orthorhombic Ti$_{6}$Sn$_{5}$ by DFT (r2SCAN) -> energy above hull 26 meV/atom, cohesive energy 4.41 eV/atom, states at Fermi level 0.67 per eV per atom, unenhanced Sommerfeld coefficient 17.5 mJ/(mol K²), density 6.80 g/cm³, formation energy with spin-orbit coupling -0.371 eV/atom [experiment: Ti6Sn5 (P63/mmc): Sommerfeld coefficient = 40 mJ/(mol K²) (at a low temperature, from the heat capacity)]